First-principles data

| crystal | space group | system | experimental value | method | remark | result |
|---|---|---|---|---|---|---|
| Ti2TaWMo2Co2 | Pmm2 | 1 + 1 superlattice | - | PBEsol+DMFT | - | electronic heat capacity coefficient γ 30.976 mJ/(mol K²) |
| Ba2 Ga1 | I4/mmm | - | - | r²SCAN+rVV10 | - | energy above hull 22 meV/atom; cohesive energy 2.82 eV/atom; states at Fermi level 0.65 per eV per atom; unenhanced Sommerfeld coefficient 4.62 mJ/(mol K²); density 4.47 g/cm³ |
| La2 Sc1 Y3 | C2/c | - | - | r2SCAN | - | energy above hull 94 meV/atom; cohesive energy 3.95 eV/atom; states at Fermi level 1.14 per eV per atom; unenhanced Sommerfeld coefficient 16.14 mJ/(mol K²); density 4.86 g/cm³ |
| LaMo2Si2C | P4/mmm | - | - | PBEsol+DMFT | - | electronic heat capacity coefficient γ 8.046 mJ/(mol K²) |
| Sr4Ge3Si | Pmm2 | - | - | r2SCAN | - | energy above hull 4 meV/atom; cohesive energy 3.61 eV/atom; states at Fermi level 0.26 per eV per atom; unenhanced Sommerfeld coefficient 4.96 mJ/(mol K²); density 4.34 g/cm³ |
| C2 Hf4 Mg1 Sn1 | P-6m2 | - | - | r2SCAN | - | energy above hull 39 meV/atom; cohesive energy 6.40 eV/atom; states at Fermi level 0.30 per eV per atom; unenhanced Sommerfeld coefficient 5.60 mJ/(mol K²); density 10.28 g/cm³; formation energy with spin-orbit coupling -0.694 eV/atom |
| Al1 Fe1 Ni2 | Fm-3m | - | - | r2SCAN | - | energy above hull 48 meV/atom; cohesive energy 4.74 eV/atom; states at Fermi level 0.96 per eV per atom; unenhanced Sommerfeld coefficient 9.08 mJ/(mol K²); density 7.17 g/cm³ |
| Zn2GaTaN4 | Pmn21 | - | - | r2SCAN | - | isochoric heat capacity (50 K) 25.6 J/(mol K); isochoric heat capacity (100 K) 66.4 J/(mol K); isochoric heat capacity (200 K) 116.8 J/(mol K); isochoric heat capacity (298 K) 148.0 J/(mol K); isochoric heat capacity (600 K) 183.2 J/(mol K); isochoric heat capacity (1000 K) 192.8 J/(mol K) |
| Zr2CoPdCu2In2 | P-4m2 | - | - | r2SCAN | - | energy above hull 9 meV/atom; cohesive energy 4.50 eV/atom; states at Fermi level 0.32 per eV per atom; unenhanced Sommerfeld coefficient 6.08 mJ/(mol K²); density 8.80 g/cm³ |
| H2 O5 V2 | C2/m | - | - | PBEsol+DMFT | - | electronic heat capacity coefficient γ 47.484 mJ/(mol K²) |
| Ca1 Sn1 | Cmcm | - | formation enthalpy -0.824 eV/atom (298 K) | r2SCAN | - | energy above hull 0.0 meV/atom; cohesive energy 3.42 eV/atom; states at Fermi level 0.41 per eV per atom; unenhanced Sommerfeld coefficient 1.92 mJ/(mol K²); density 4.35 g/cm³; formation energy with spin-orbit coupling -0.751 eV/atom |
| O8 Sr6 Ta1 | Fm-3m | - | - | r2SCAN | - | isochoric heat capacity (50 K) 80 J/(mol K); isochoric heat capacity (100 K) 177 J/(mol K); isochoric heat capacity (200 K) 285 J/(mol K); isochoric heat capacity (298 K) 326 J/(mol K); isochoric heat capacity (600 K) 360 J/(mol K); isochoric heat capacity (1000 K) 369 J/(mol K) |
| amorphous Si37As33Se30 | - | - | - | r²SCAN+rVV10 | a learned potential made the glass | vibrational entropy at 300 K 3.82 k_B per atom; zero-point energy 40.5 meV/atom |
| Ag1 La2 | I4/mmm | - | - | r2SCAN | - | cohesive energy 3.76 eV/atom; states at Fermi level 0.98 per eV per atom; unenhanced Sommerfeld coefficient 6.90 mJ/(mol K²); density 6.77 g/cm³ |
| YVB4 | P6/mmm | - | - | r2SCAN | - | energy above hull 58 meV/atom; cohesive energy 6.30 eV/atom; states at Fermi level 0.21 per eV per atom; unenhanced Sommerfeld coefficient 3.00 mJ/(mol K²); density 5.25 g/cm³ |
| B6O | R-3m | - | B0.857143O0.142857 (alloy, R-3m): standard entropy 5.621 J/(mol K) (298.15 K) | r2SCAN | - | vibrational entropy (50 K) 0.0 J/(mol K); vibrational entropy (100 K) 2.1 J/(mol K); vibrational entropy (200 K) 14.0 J/(mol K); vibrational entropy (298 K) 35.0 J/(mol K); vibrational entropy (600 K) 107.8 J/(mol K); vibrational entropy (1000 K) 182.0 J/(mol K) |